Laboratory data

Task: give the experimental result for Sc(Al2Fe)4 (I4/mmm, Z = 2).
Answer: volume of the unit cell 369.8 Å³

Task: give the experimental result for SrHg (Pm-3m, 2 atoms per cell).
Answer: volume of the unit cell 61.86 Å³

Q: What volume of the unit cell has been measured for LaCuSO (P4/nmm, Z = 2, polycrystal, X-ray diffraction)?
A: 136.3 Å³.

Task: give the experimental result for RbGaBP2HO9 (P21/c, 60 atoms per cell, 295 K, diffraction).
Answer: volume of the unit cell 726.2 Å³

Q: What volume of the unit cell has been measured for Ni2Si (NiAs type, P63/mmc, Z = 2, high-temperature phase, above 1214 C)?
A: 61.15 Å³.

Task: give the experimental result for PdMnTe (C1_b half-Heusler, F-43m, Z = 4, 298 K).
Answer: volume of the unit cell 246.6 Å³

Q: What volume of the unit cell has been measured for K6Tl2Sb3 (C2/c, Z = 8, diffraction)?
A: 3246 Å³.

Q: What volume of the unit cell has been measured for LiCdBO3 (hexagonal, P-6, Z = 3, single crystal, X-ray diffraction)?
A: 195.9 Å³.

Task: give the experimental result for C5H7O2Br (P212121, 60 atoms per cell, 100 K, diffraction).
Answer: volume of the unit cell 613.6 Å³

Task: give the experimental result for ZnH14C6N2Cl2O2 (P-1, Z = 2, 150 K, diffraction).
Answer: volume of the unit cell 601.7 Å³

Q: What volume of the unit cell has been measured for TlPF6 (KPF6 type, cubic, Pa-3, 32 atoms per cell, X-ray diffraction)?
A: 500.6 Å³.

Q: What volume of the unit cell has been measured for AgC6O4N3H6 (P212121, Z = 4, 173 K, diffraction)?
A: 852.4 Å³.